Compound	Symmetry	Case	Theory	Remark	Result	lab value
Ag3 Na1 Se4 Zr1	P-43m	-	HSE06	-	computed energy band gap 2.14 eV	-
Bi1 In1 S3	Ama2	-	r²SCAN+rVV10 shifted to the HSE06 gap	-	computed E<sub>onset</sub> − E<sub>g</sub> 0.53 eV; E<sub>onset</sub> (direct absorption, α = 10/μm) 2.90 eV; linear absorption coefficient (direct transitions, 589 nm) 0.00 per μm; η<sub>max</sub> of an ideal 0.5 μm thick solar cell (direct transitions only) 11.9 %	-
Co1 Cr3 Ir4	I4/mmm	-	r²SCAN+SOC	-	magnetic anisotropy energy density -15.3 MJ/m³	-
Sc2Pd2Sn	P4/mbm	-	LAK	doubtful: it includes the strain energy of another functional's geometry	enthalpy of formation -0.76 eV atom⁻¹	-
Cu1 Mg3 Rh2 Y3	P-62m	-	r²SCAN	-	shortest Mg–Cu distance 2.68 angstrom; shortest Mg–Rh distance 2.84 angstrom; shortest Y–Rh distance 2.97 angstrom	-
Cd1 Mg5 O6	C2/m	-	r²SCAN	-	ω<sub>LO</sub>,max 684 cm^-1	-
Ge4 Mg4 Sm3	Immm	without spin polarization	r²SCAN	-	enthalpy of formation -0.64 eV atom⁻¹	-
NpTaO6	C2/m	-	r²SCAN	-	shortest Ta–O distance 1.97 angstrom; shortest Np–O distance 2.00 angstrom	-
C8H12Cl4FeN6	P-1	-	r²SCAN+rVV10	-	electron m* at 9° relative to [101] 5.6 mₑ; electron m* at 13° relative to [110] 25 mₑ	-
O2 S1	Aea2	at p = 2 GPa	rVV10	-	softest optical mode frequency at q = 0 (negative if unstable) 87.45 cm^-1	-
C<sub>12</sub>H<sub>13</sub>CdCl<sub>2</sub>N<sub>5</sub>	P-1	-	r²SCAN+rVV10	-	conduction-band effective mass along a 1.7 mₑ; m<sub>e</sub>* at 8° from c 47 mₑ	-
Ca2 Ni1 Zn1	Amm2	-	r²SCAN	-	3d-projected local density of states at the Fermi level per eV per calcium atom 0.43; 3d-projected local density of states at the Fermi level per eV per nickel atom 0.39; 3d-projected local density of states at the Fermi level per eV per zinc atom 0.009	-
Br2 H1 Y1	R3m	-	r²SCAN+rVV10	-	valence-band hole effective mass within the ab plane 1.6 mₑ; effective mass of holes in the c direction 0.92 mₑ	-
Cl4 Cs1 Re1	Ama2	-	r²SCAN+rVV10	-	single-crystal elastic constant C11 26.7 GPa; single-crystal elastic constant C12 13.9 GPa; single-crystal elastic constant C13 11.9 GPa; single-crystal elastic constant C22 26.8 GPa; single-crystal elastic constant C23 11.9 GPa; single-crystal elastic constant C33 31.1 GPa	-
KAuBrCl2	C2/m	-	r²SCAN+rVV10	-	principal EFG component V<sub>zz</sub> at the K site -0.58 ×10²¹ V/m²; EFG asymmetry parameter η at the K site 0.31; absolute value of the nuclear quadrupole coupling constant of potassium 0.839 MHz; highest K NQR frequency 0.426 MHz; principal EFG component V<sub>zz</sub> at the Br site 36.7 ×10²¹ V/m²; EFG asymmetry parameter η at the Br site 0.06	-
Cd1 Sn1 Te2	P3m1	+3% (0001) biaxial strain	r²SCAN+rVV10	-	softest optical mode frequency at q = 0 (negative if unstable) 16.00 cm^-1	-
Hf1 Mg3 Pd4	I4/mmm	C<sub>i</sub><sup>0</sup>, pure-element reservoirs, 32-atom supercell	PBEsol	-	E<sub>f</sub> 2.02 eV	-
F4 Mg1 Sn1	C2	-	HSE06	-	computed energy band gap 4.45 eV	-
Bi1 Rh2 Sn1 Sr1	P4/nmm	-	r²SCAN	-	enthalpy of formation -0.57 eV atom⁻¹	-
Ag<sub>0.25</sub>Cu<sub>0.75</sub>InSe<sub>2</sub>	I-42d	random-alloy phase	HSE06	-	bandgap calculated with spin–orbit coupling (SOC) 0.75 eV; computed band-gap bowing 0.08 eV	-
O3 Sm1 Tm1	Pnma	-	PBE0	-	average volume per atom 14.0 Å3/atom	-
double perovskite Sr<sub>2</sub>FeSbO<sub>6</sub>	P2<sub>1</sub>/c	-	r²SCAN+U	-	mean atoms-in-molecules (AIM) basin volume for Sr 15.7 Å3; mean atoms-in-molecules (AIM) basin volume for Fe 7.4 Å3; mean atoms-in-molecules (AIM) basin volume for Sb 8.6 Å3; mean atoms-in-molecules (AIM) basin volume for O 12.9 Å3	-
Se1 Te2	P-3m1	-	r²SCAN+rVV10	-	enthalpy of formation 0.06 eV atom⁻¹	-
Cl1 Sc1	R-3m	-	rev-vdW-DF2	-	interlayer sliding barrier 0.90 meV/Å²; barrier height for layer gliding (at the higher-barrier gap where there are two) 0.90 meV/Å²	-
Mg9 Sr2 Y1	R-3m	-	r²SCAN	-	Im ε<sub>inter</sub> at ħω = 0.5 eV 81; Im ε<sub>inter</sub> at ħω = 0.75 eV 63; Im ε<sub>inter</sub> at ħω = 1 eV 40; Im ε<sub>inter</sub> at ħω = 1.25 eV 19; Im ε<sub>inter</sub> at ħω = 1.5 eV 12; Im ε<sub>inter</sub> at ħω = 2 eV 14	-
maleevite (BaSi<sub>2</sub>B<sub>2</sub>O<sub>8</sub>)	-	-	r²SCAN	-	average volume per atom 11.7 Å3/atom	volume 11.57 Å³/atom (diffraction)
F6 Y1 Zr1	Fm-3m	+1% uniaxial strain parallel to [110]	r²SCAN+rVV10	-	average volume per atom 19.5 Å3/atom	-
Fe2 Ti3 Zn1	P4/mmm	-	HSEsol	-	softest optical mode frequency at q = 0 (negative if unstable) 119.2 cm^-1	-
Au1 Ba1 Ga11	C2/m	-	r²SCAN	-	Bader partial charge averaged over Ba sites 1.22 e; Bader partial charge averaged over Au sites -0.92 e; Bader partial charge averaged over Ga sites -0.03 e	-
Ba2 Cu1 O3	Immm	Hf<sub>Ba</sub>, 1-in-10 replacement	HSE06	-	electronic density of states near the Fermi level (within about 0.4 eV) 0.114 states/eV per atom	-
Cl4 Cr1 Cs1 H18 N6 O8	R-3	-	r²SCAN+SOC	-	net spin magnetization 0.09 T	-
Cr2 Na3 Ni1 S6	C2/m	-	r²SCAN	-	average volume per atom 17.5 Å3/atom	-